Calculated properties

Within r2SCAN+rVV10, PaOI₂ (R3m) (at 600 kelvin) is found to have a lattice thermal conductivity within one 100 nm grain (a) of 3.4 W/(m K), a lattice thermal conductivity within one 100 nm grain (b) of 3.4 W/(m K) and a lattice thermal conductivity within one 100 nm grain (c) of 0.34 W/(m K).
CoZnSb (F-43m) was studied in r²SCAN, where its unscreened plasma energy of free electrons equals 6.17 eV, its lowest plasmon equals 16.37 eV, its plasmonic quality −ε1/ε2 at 633 nm equals 0.04, its sunlight absorbed by an opaque piece equals 40 %, its daylight through a 10 nm film equals 33 % and its mean interband ε2 from 800 to 2500 nm equals 15.
Within r²SCAN, Zr₄C₂O (C2/m) is found to have a states at the Fermi level of 0.35 per eV per atom.
Within BLYP, HoIr (Pm-3m) is found to have a volume of 20.8 Å³/atom. Experiment gives it a volume of 19.36 Å³/atom (diffraction).
Within HSE06+D3(BJ), ZrTiTe4 (P2/m) is found to have a calculated band gap of 0.00 eV.
Within r²SCAN, SrMnGa₂Ge (P4/mmm) is found to have a permittivity at 633 nm (ε1) of 5.4 and a permittivity at 633 nm (ε2) of 21.
Within r²SCAN, Hf6AuAs2 (P-62m) is found to have a permittivity at 633 nm (ε1) of 0.66 and a permittivity at 633 nm (ε2) of 24.
Within r2SCAN+U, Ti₂V₄O₉ (P-3c1) is found to have a calculated Kane energy of the transition across the least direct gap of 0.37 eV, a calculated height of the onset of absorption above the band gap of 0.00 eV, a birefringence at 589 nm of 1.106 and a refractive index at 589 nm of 2.19.
Within r2SCAN shifted to the HSE06 gap, Li5TcO5 (C2/m) is found to have a refractive index at long wavelengths of 2.18, an electronic permittivity of 4.75, a refractive index at 589 nm of 2.02, a birefringence at long wavelengths of 0.143, a birefringence at 589 nm of 0.828 and an onset of direct absorption at 1 per μm of 1.78 eV.
Zr₅In₃S (P6₃/mcm) was studied in r²SCAN, where its mean Bader charge (Zr) equals 1.21 e, its mean Bader charge (In) equals -1.50 e and its mean Bader charge (S) equals -1.54 e.
Within HSE, C₁₂H₁₂N₄ (P2₁/c) is found to have a calculated band gap of 3.75 eV.
Within r²SCAN, Zr3Al (Pm-3m) is found to have an elastic constant C33 of 153 GPa, an elastic constant C44 of 79.1 GPa and an elastic constant C66 of 79.1 GPa.
Within r2SCAN+rVV10, the ZnO(11-20) (P6₃mc)/CaO(100) (Fm-3m) interface, coincidence cell 2 is found to have a work of separation of 0.957 J/m², a shortest distance across of 2.00 Å and an interface dipole of 1.41 eV.
Within r2SCAN+rVV10, Ba6BiAs2Cl3 (C2/m) is found to have a calculated least direct gap with spin-orbit coupling of 0.56 eV.
Within HSE, a P-on-N substitution in Zn(N₃)₂ (P2₁/c) (site multiplicity 4, Wyckoff letter e, coordinates 0.41 0.57 0.82) is found to have a transition level above valence band (+1/0) of 0.86 eV, a transition level below conduction band (+1/0) of 4.04 eV, a transition level above valence band (0/-1) of 2.79 eV, a transition level below conduction band (0/-1) of 2.12 eV, a transition level above valence band (-1/-2) of 3.69 eV and a transition level below conduction band (-1/-2) of 1.21 eV.
In₃Ga₂As₅ (R3m) (biaxially strained by -1.5% in the (0001) plane) was studied in r²SCAN, where its lattice constant a equals 4.134 Å, its lattice constant c equals 51.95 Å, its density equals 5.563 g/cm³, its mean distance to the nearest neighbour equals 2.514 Å, its shortest distance from As to its first shell of neighbours equals 2.446 Å and its longest distance from As to its first shell of neighbours equals 2.642 Å.
Within r2SCAN+U, Ca₃CoO₆ (C2) is found to have a volume of 12.6 Å³/atom.
Within PET-OMat-S (machine-learned potential), Ta₃NiPt (Fmm2) is found to have a highest zone-centre vibration of the computed cell of 196.4 cm⁻¹ and an energy of mixing from Ta3Ni2 and Ta3Pt2 in the I4/mmm structure of -11.66 meV/atom.
the NbRh₃(111) (Pm-3m)/PtCoO₂(0001) (R-3m) interface was studied in r2SCAN+rVV10, where its work of separation equals 6.36 J/m², its shortest distance across equals 2.71 Å and its contact potential equals -0.40 eV.
Within HSE, Ca₂CrHf₄V₂Si₃O₂₄ (C2) is found to have a calculated band gap of 2.91 eV.
Ti₅In (P-62m) was studied in r²SCAN, where its lowest optical phonon at the zone centre (negative if imaginary) equals 124.9 cm⁻¹.
yavapaiite-type BaGe(PO₄)₂ (at 600 kelvin) was studied in r²SCAN, where its lattice thermal conductivity equals 1.9 W/(m K), its isotopically pure lattice thermal conductivity equals 1.9 W/(m K), its lattice thermal conductivity in 100 nm grains equals 1.7 W/(m K), its lattice thermal diffusivity equals 0.69 mm²/s, its isochoric heat capacity equals 2.74 MJ/(m³ K) and its heat capacity weighted anharmonic linewidth percent of frequency equals 4.6.
EuCu₂Al (R-3m) was studied in GGA-PBEsol, where its volume equals 19.0 Å³/atom.
A (121) slab of In₄SeS₅ (Pmmn) was studied in r²SCAN, where its surface energy equals 0.32 J/m2.